r2SCAN+rVV10 predicts that La4PTeSe2 in P2/m has a bulk modulus B0 of 71 GPa. DFT (PBEsol) predicts that V6CoSe2 in P-62m has a bulk modulus B0 of 194 GPa. PET-OMat-S (machine-learned potential) gives LiTiCoSn in F-43m (on the lattice of LiTiRhSn) a bulk modulus B0 of 82 GPa. r2SCAN meta-GGA predicts that Mn2IrGe in P4/mmm has a bulk modulus B0 of 160 GPa. r2SCAN+rVV10 predicts that Sc8Co2Ru in C2/m has a bulk modulus B0 of 88 GPa. Experiment gives Al2O3 (R-3c) a bulk modulus of 239 GPa (powder, X-ray diffraction under hydrostatic compression). r2SCAN meta-GGA predicts that Al2O3 in P-31c, trigonal has a bulk modulus B0 of 209 GPa. rVV10 predicts that SnCu2SiO6 in Pmm2, orthorhombic (remark: not the ground state) has a bulk modulus B0 of 58 GPa. r2SCAN+rVV10 gives AlCdSbSe in I2_12_12_1, orthorhombic a bulk modulus B0 of 50 GPa. r2SCAN meta-GGA predicts that Ti2ReIr in Fm-3m has a bulk modulus B0 of 250 GPa. r2SCAN meta-GGA gives AlGa3Zn4Y2 in P-4m2, tetragonal a bulk modulus B0 of 88 GPa. r2SCAN meta-GGA predicts that Cd2KGe2 in I4/mmm, tetragonal has a bulk modulus B0 of 45 GPa. r2SCAN meta-GGA predicts that AlGa2MnS6 in C2/c, monoclinic has a bulk modulus B0 of 80 GPa. r2SCAN meta-GGA gives ScCuBa2O4 in P4/mmm, tetragonal a bulk modulus B0 of 97 GPa. r2SCAN+rVV10 predicts that InBiS in Pnma, orthorhombic has a bulk modulus B0 of 32 GPa. r2SCAN+rVV10 gives C2H6O6S2Zn in Cc a bulk modulus B0 of 18 GPa. EAM (force field) predicts that Al8AgNiPt2 in P2/m, monoclinic has a bulk modulus B0 of 121 GPa. r2SCAN meta-GGA predicts that V2MnSe4 in C2/m, monoclinic has a bulk modulus B0 of 65 GPa. r2SCAN meta-GGA predicts that In4RuY5 in P4/mmm, tetragonal has a bulk modulus B0 of 69 GPa. r2SCAN meta-GGA predicts that MgAg4Zn3 in P4/mmm has a bulk modulus B0 of 96 GPa. r2SCAN meta-GGA predicts that NiCoTi2 in Pm-3m, cubic has a bulk modulus B0 of 162 GPa. DFT (PBEsol) gives V2Hf3C3N2 in I4/mmm, tetragonal a bulk modulus B0 of 269 GPa. r2SCAN meta-GGA predicts that CuSi64 in R-3m, rhombohedral has a bulk modulus B0 of 97 GPa. r2SCAN+rVV10 predicts that Al5Au3Zr2 in Cmc2_1, orthorhombic has a bulk modulus B0 of 132 GPa. r2SCAN meta-GGA gives pyrite-type RhSe2 in Pa-3 a bulk modulus B0 of 123 GPa.